First-principles data

- Cs2RbI3 (P-3m1): PET-OMAD-S (machine-learned potential) transverse speed of sound in a polycrystal 1.332 km/s, elastic Debye temperature 124.4 K
- CaScSiH (P-6m2): LDA volume 17.9 Å³ per atom
- NiFeVO4 (Imma), transition: Curie: r2SCAN+U fit to orders, Monte Carlo Curie temperature by the fit to orders 424 K; vs measured: NiFeVO4 (spinel, Fd-3m): Curie temperature 610 K
- δ-AuSn (P63/mmc), -0.8% biaxial strain in the (11-20) plane: PBEsol strain normal to the (11-20) plane 0.940 %
- NaTiF4 (sodium titanium fluoride) (Pbcn): r2SCAN+U volume 13.2 Å³ per atom; vs measured: volume 13.21 Å³/atom (diffraction)
- 1T-SnSe2 (P-3m1), free-standing 2D crystal, 1 monolayer: PBE+D3(BJ) cleavage energy 0.37 J/m²
- LaInSb2 (lanthanum indium antimonide) (I41/amd): r2SCAN formation energy -0.82 eV per atom
- W4S7Se (P3m1), biaxially strained by +1% in the (0001) plane: HSE06@PBE calculated band gap 1.19 eV